tetragonal Ca2MgIn5 in No. 139
functional: r2SCAN
zz component of the Ca electric-field-gradient tensor in its principal axis system: -0.18 ×10²¹ V/m²
asymmetry parameter of the electric field gradient at Ca: 0.32
absolute value of eQV_zz/h at the calcium nucleus: 0.176 MHz
highest nuclear quadrupole resonance frequency of calcium: 0.037 MHz
zz component of the Mg electric-field-gradient tensor in its principal axis system: 0.14 ×10²¹ V/m²
asymmetry parameter of the electric field gradient at Mg: 0.00

orthorhombic KRhUS3 in No. 63
functional: r2SCAN
density of states at the Fermi level: 0.34 per eV per atom

half-Heusler MgAuSn
functional: PBEsol + SOC
resistivity ρ at 300 K: 8.4 μΩ·cm

MoB3 in R-3m
functional: r2SCAN
zz component of the Mo electric-field-gradient tensor in its principal axis system: 3.91 ×10²¹ V/m²
asymmetry parameter of the electric field gradient at Mo: 0.00
absolute value of eQV_zz/h at the molybdenum nucleus: 2.08 MHz
highest nuclear quadrupole resonance frequency of molybdenum: 0.624 MHz
zz component of the B electric-field-gradient tensor in its principal axis system: 0.71 ×10²¹ V/m²
asymmetry parameter of the electric field gradient at B: 0.22

cubic CaPd4Si12 in No. 204
functional: r2SCAN
asymmetry parameter of the electric field gradient at Si: 0.60

cubic GdAg2In in No. 225
functional: r2SCAN
phonon cut-off frequency ν_max: 145 cm^-1
phonon band centre: 91 cm^-1
TD derived from the average phonon frequency: 175 K
width of the widest forbidden frequency range between phonon bands: 0 cm^-1
zero-point energy: 16.9 meV per atom
constant-volume specific heat capacity at 298 K: 0.201 kJ/(kg K)

tetragonal Ag2(NH3)4SO4 in No. 114
functional: r2SCAN+rVV10 and r2SCAN
centre of the most intense infrared absorption band: 3407 cm^-1
intensity of the strongest infrared line: 3157 km/mol
total infrared absorption intensity: 13614 km/mol
frequency of the highest polar LO mode: 3444 cm^-1

TaWB2 in Amm2
functional: r2SCAN
B0: 330 GPa
expt.: Ta0.5W0.5B (alloy, Cmcm): bulk modulus 337 GPa (radial X-ray diffraction in a diamond-anvil cell)

Y6RuS4 in Cmcm
functional: r2SCAN
interband imaginary permittivity ε″ at 3 eV: 6.1
interband imaginary permittivity ε″ at 5 eV: 5.6

V3B2(100) on a Cu2MgSiSe4(110) substrate
functional: r2SCAN+rVV10
d_min (film–substrate): 2.09 Å
interfacial dipole shift: -0.44 eV

orthorhombic SrPtSb2 in No. 63
functional: r2SCAN+rVV10
formation energy from the elements: -0.84 eV/atom

monoclinic Hf2RuSi2 in No. 12
functional: PET-OMAD-S (machine-learned potential)
remark: without LO-TO splitting
highest Γ-point phonon frequency: 434 cm^-1

orthorhombic Na2PdO2 in No. 71, antisite palladium on the sodium sublattice
functional: r2SCAN with HSE06 band edges
spectral width of the emission at T = 300 K (h⁺ capture, initial q = -1): 0.35 eV

orthorhombic ErVO3
functional: r2SCAN+U and HSE06
centre of the most intense infrared absorption band: 382 cm^-1
intensity of the strongest infrared line: 666 km/mol
total infrared absorption intensity: 4836 km/mol

monoclinic Ni2CuAl5 in No. 3
functional: SevenNet-l3i5 (machine-learned potential)
G_VRH: 41.44 GPa
Young's modulus (Voigt–Reuss–Hill average): 112.9 GPa
VRH Poisson's ratio: 0.362
longitudinal sound velocity vl (polycrystalline): 6.248 km/s
polycrystalline transverse sound velocity: 2.909 km/s
θD^el: 410.8 K

chalcopyrite CuBSe2 in No. 122, (101) facet, terminated by Cu over Se, from the bulk band edges
functional: r2SCAN
surface electron affinity (EA): 2.97 eV